DFT results

C20H12F6O4 in P-1 / r2SCAN+rVV10 / average QTAIM charge of C: 0.38 e / average QTAIM charge of H: 0.10 e / average QTAIM charge of O: -1.18 e / average QTAIM charge of F: -0.68 e
CuAu-type CuInSe2 / r2SCAN+rVV10 / bulk modulus K: 65 GPa [expt.: CuInSe2 (I-42d): bulk modulus = 75 GPa]
Si-I, Cu(i), in the growth that favours it most / r2SCAN with HSE06 band edges / formation energy with the Fermi level at midgap: 1.53 eV
ordered W0.5Mo0.5O3 in R3m, No. 160, at 8 GPa / MACE-MPA-0 (machine-learned potential) / cell volume per atom: 13.9 Å³ per atom
CsCl-type AgLa in Pm-3m, No. 221 / vdW-DF3-opt2 / bulk modulus K: 57 GPa [expt.: bulk modulus = 48.9 GPa (270 K, from measured elastic constants)]
AuCu4Er in F-43m, No. 216, -2.4% biaxial strain in the (001) plane / DFT-HSE06 / calculated band gap: 0.00 eV
Ge2PdRhSr in P4/nmm, No. 129 / DFT-r2SCAN / intraband plasma frequency: 4.44 eV / root-mean-square Fermi velocity: 6.42 ×10⁵ m/s / figure of merit ρ_0λ: 16.7 ×10⁻¹⁶ Ω m² / smallest principal plasma frequency: 3.22 eV / ω_p,max: 4.94 eV / figure of merit ρλ along the optimal transport axis: 13.2 ×10⁻¹⁶ Ω m²
Au2Mg2Sn2Sr in R-3m, No. 166 / DFT-HSE06 / mean density of states in a window of roughly ±0.2 eV centred on E_F: 0.189 states/eV per atom
LaZn3 in Pmmn, on the lattice of LaAl3 / DFT-PBEsol / mean density of states in a window of roughly ±0.2 eV centred on E_F: 0.855 states/eV per atom
AgBrSrTe in R-3m, No. 166 / r2SCAN+rVV10 / DOS effective mass m_d* of the conduction band: 0.25 mₑ / conduction band effective density of states N_c at 300 K: 3.2e+18 per cm³ / energy difference between the first and second conduction bands: 0.22 eV / valence-band hole effective mass: 1.2 mₑ / hole DOS mass m_dh: 2.4 mₑ / effective density of states in the valence band at 300 K: 9.5e+19 per cm³
AsKS5Sn in Pbam, No. 55 / r2SCAN+rVV10 / occupied As 4s band center relative to the valence band maximum: -9.96 eV / n(As 4p) per atom summed over filled states: 2.8 / n(S 3p) per atom summed over filled states: 4.5 / occupied S 3p band center relative to the valence band maximum: -2.29 eV
Zr5Ga2C3 in R-3m / DFT-r2SCAN / rms atomic displacement of zirconium per Cartesian direction at 298 K: 0.056 angstrom / rms atomic displacement of gallium per Cartesian direction at 298 K: 0.135 angstrom / rms atomic displacement of carbon per Cartesian direction at 298 K: 0.065 angstrom
AgCuSe4SnZn in I-4, No. 82 / r2SCAN+SOC (remark: The undoped crystal's own electrons and holes change the coefficient by 10 μV/K or more up to 10¹⁸ per cm³ at 300 K, up to 10¹⁹ at 600 K and up to 10²⁰ at 900 K, and the second set's often at heavier doping and lower temperature too. Those values, of which some even have their sign reversed, hang on the gap, and on giving electrons and holes the same relaxation time. r2SCAN usually makes a gap too narrow. HSE06 gives these bands a gap of 0.75 eV) / undoped conductivity σ along lattice vector a divided by scattering time τ at 300 K: 0.12 ×10¹⁸ per Ω m s / undoped conductivity σ along lattice vector a divided by scattering time τ at 600 K: 0.76 ×10¹⁸ per Ω m s / undoped conductivity σ along lattice vector a divided by scattering time τ at 900 K: 1.9 ×10¹⁸ per Ω m s / σ_cc/τ at zero doping and T = 300 K: 0.14 ×10¹⁸ per Ω m s / σ_cc/τ at zero doping and T = 600 K: 0.81 ×10¹⁸ per Ω m s / σ_cc/τ at zero doping and T = 900 K: 1.9 ×10¹⁸ per Ω m s
AsBaPd in P-6m2, No. 187 / DFT-PBEsol / cell volume per atom: 25.3 Å³ per atom
AlGaInMnTi4 in Pmmm, No. 47, double counting: fixed, bands: pbesol, kelvin: 600 / PBEsol+DMFT at 600 K with a fixed double counting / magnetic-ion contribution to the states at the poorer edge of the DMFT gap (0 if there is no gap or a wide band sets it): 0.00 %
FeNi in C2/m, No. 12 / DFT-r2SCAN (remark: elastically unstable) / theoretical density: 8.46 g/cm³ [expt.: FeNi (tetrataenite, P4/mmm): density = 8.28 g/cm³]
In4PtY in Cmcm, No. 63 / DFT-r2SCAN / average QTAIM charge of Y: 1.65 e / average QTAIM charge of Pt: -1.60 e / average QTAIM charge of In: -0.01 e
monoclinic InS2Tl / DFT-HSE06 / calculated band gap: 2.15 eV [expt.: band gap = 2.2 eV (indirect)]
HIO3 in P2_12_12_1, No. 19 / r2SCAN+rVV10 / cell volume per atom: 11.9 Å³ per atom [expt.: volume = 12.29 Å³/atom (diffraction)]
Ga3Ge2RhSc3 in P-62m, No. 189 / DFT-r2SCAN / first-neighbor distance r(Rh–Ga): 2.58 angstrom / first-neighbor distance r(Ga–Ge): 2.59 angstrom / first-neighbor distance r(Sc–Rh): 2.75 angstrom
Br5Cl2Cs3Sr2 in I4/mmm, No. 139 / r2SCAN+rVV10 / calculated smallest direct band-gap energy E_g,dir: 5.11 eV
Bi2BrO4Yb in P4/mmm, No. 123, at 300 K / DFT-r2SCAN / κ-weighted median phonon group velocity for transport along the least conductive direction: 1.4 km s⁻¹ / median relaxation time of heat-carrying phonons along the lowest-κ direction: 39 ps
Ba2GeZn in Fm-3m, No. 225, on the lattice of Ba2ZnSn / DFT-r2SCAN / mean density of states in a window of roughly ±0.2 eV centred on E_F: 0.082 states/eV per atom
TaTiZn4 in P4/mmm, No. 123 / rev-vdW-DF2 / calculated band gap: 0.00 eV